Computed values

formula; symmetry; case; measured; theory; result
indium tin antimonide InSn2Sb; I-42d; -; -; r²SCAN+rVV10; "shear modulus G 21.0 GPa; tensile modulus 54.0 GPa; Poisson coefficient 0.29; mass per unit volume 5.59 g cm⁻³; incompressibility K 42.2 GPa; universal anisotropy factor AU 0.57"
Rb3KMn2Cl8; P-3m1; -; -; r²SCAN+U+rVV10; "mean atoms-in-molecules (AIM) charge on Rb 0.89 e; mean atoms-in-molecules (AIM) charge on K 0.83 e; mean atoms-in-molecules (AIM) charge on Mn 1.40 e; mean atoms-in-molecules (AIM) charge on Cl -0.79 e"
Tl4PbTe3; I4/mcm; on the r2SCAN+rVV10 structure; band gap = 0.19 eV (tetragonal, single crystal, ellipsometry / UV-vis diffuse reflectance); LC-ωPBE; calculated bandgap 3.8 eV
Sc2S2Te; P-3m1; -; -; r²SCAN; formation energy from the elements -1.8 eV/atom
rock-salt VO; -; geometry: r2SCAN+U; -; HSE06; calculated bandgap 3.2 eV
Ta2Cr4Ge3C3; C2/c; -; -; r²SCAN; "mean atoms-in-molecules (AIM) charge on Ta 1.63 e; mean atoms-in-molecules (AIM) charge on Cr 1.03 e; mean atoms-in-molecules (AIM) charge on Ge -0.73 e; mean atoms-in-molecules (AIM) charge on C -1.72 e"
ordered Ge0.6Sn0.4SSe; P3m1; -; -; HSE06+D3(BJ); "calculated smallest valence-to-conduction band gap at the same k-point 1.116 eV; hole conductivity effective mass (directional harmonic mean) 0.482 m0"
silver scandium fluoride Ag4ScF7; C2/m; -; -; r²SCAN + SOC; "spin-orbit-induced spin splitting in the valence band 0.00 meV; linear-in-k valence-band spin-splitting parameter 0.00 eV Å; conduction-band spin splitting 0.00 meV; CB spin-splitting coefficient α 0.00 eV Å"
Ga6AlN2P5; Cm; -; -; r²SCAN; me* 0.32 m0
silver zinc gallium selenide AgZnGaSe3; Cm; -; -; r²SCAN+rVV10; "r.m.s. amplitude of vibration of silver parallel to the a axis at 298 K 0.160 Å; rms displacement of Ag along the b axis at 298 K 0.203 Å; root-mean-square displacement of silver along the c axis at 298 K 0.157 Å; r.m.s. amplitude of vibration of zinc parallel to the a axis at 298 K 0.128 Å; rms displacement of Zn along the b axis at 298 K 0.127 Å; root-mean-square displacement of zinc along the c axis at 298 K 0.130 Å"
hafnium palladium antimonide Hf2PdSb3; P-4m2; -; -; r²SCAN; calculated bandgap 0.0 eV
Mg-Ag-Ga compound MgAg5Ga2; I4/mmm; -; -; r²SCAN; "R(450 nm) 58 %; R(550 nm) 80 %; R(633 nm) 87 %; R(650 nm) 88 %"
BaSb2O6; P-31m; (10-10) surface, ending in half a plane of BaO2 over Sb; -; r²SCAN; surface energy γ 1.1 J m⁻²
ordered La3GeSe1.5S0.5; C2/m; -; -; r²SCAN+rVV10; "modulus of the sulfur nuclear quadrupole coupling e²Qq/h 1.97 MHz; max. NQR freq. (S) 0.997 MHz"
Cs3Rb4KF8; R-3m; -; -; r²SCAN; "mean atoms-in-molecules (AIM) charge on Cs 0.89 e; mean atoms-in-molecules (AIM) charge on Rb 0.88 e; mean atoms-in-molecules (AIM) charge on K 0.89 e; mean atoms-in-molecules (AIM) charge on F -0.89 e"
Ni-Rh-Cu compound Ni2Rh4Cu3; C2/m; -; -; r²SCAN + SOC; m_orb(Ni) for M ∥ b 0.054 μB
La-Rh-Zn compound La2Rh2Zn15; R-3m; -; -; r²SCAN; "unscreened free-carrier plasma energy ħω_p 3.44 eV; minimum unscreened plasma energy over polarizations 3.00 eV; lowest plasmon frequency 13.03 eV; localized surface plasmon resonance quality factor −ε1/ε2 at 633 nm 0.48; solar absorptivity of the opaque material 32 %; fraction of daylight transmitted by a 10-nm-thick film 23 %"
silver copper nickel oxide AgCu3Ni4O12; Im-3; -; -; r²SCAN+U; "electric field gradient asymmetry η at the nickel nucleus 0.00; modulus of the nickel nuclear quadrupole coupling e²Qq/h 5.92 MHz; max. NQR freq. (Ni) 2.96 MHz; oxygen electric field gradient (Vzz) -11.7 ×10²¹ V/m²; electric field gradient asymmetry η at the oxygen nucleus 0.16; modulus of the oxygen nuclear quadrupole coupling e²Qq/h 7.25 MHz"
epsilon-FeSi; P213; -; -; r²SCAN; "average linear thermal expansion coefficient at 1000 K 9.4 ppm/°C; average linear thermal expansion coefficient at 1300 K 9.3 ppm/°C"
Sc-Pt-Ga compound ScPt2Ga; P63/mmc; -; -; r²SCAN; DOS at the Fermi level (SOC included) 0.56 per eV per atom
Sc2HfPd3Ge3; Amm2; -; -; r²SCAN; "shear modulus G 55.4 GPa; tensile modulus 147 GPa; Poisson coefficient 0.33; mass per unit volume 8.73 g cm⁻³; incompressibility K 141 GPa; universal anisotropy factor AU 0.57"
Ti-Rh-Ir compound Ti5RhIr4; P4/mmm; -; -; r²SCAN; "real part of the dielectric constant at a wavelength of 633 nm 14; Im(ε) at 633 nm 25"
β-AgI; -; -; shear modulus = 4.4 GPa (β), Young's modulus = 12 GPa (β), Poisson's ratio = 0.4 (β), C11 = 29.3 GPa (295 K), C12 = 21.3 GPa (295 K), C13 = 19.6 GPa (β, single crystal, 298 K, constant electric field); LDA; "isotropic shear modulus 7.12 GPa; effective isotropic Young modulus Y 20.2 GPa; ν (polycrystalline) 0.418; C11 50.8 GPa; C12 37.1 GPa; C13 34.1 GPa"
hafnium titanium indium carbide HfTiInC; P-6m2; -; -; r²SCAN; "mean atoms-in-molecules (AIM) charge on Hf 1.58 e; mean atoms-in-molecules (AIM) charge on Ti 1.50 e; mean atoms-in-molecules (AIM) charge on In -0.86 e; mean atoms-in-molecules (AIM) charge on C -2.21 e"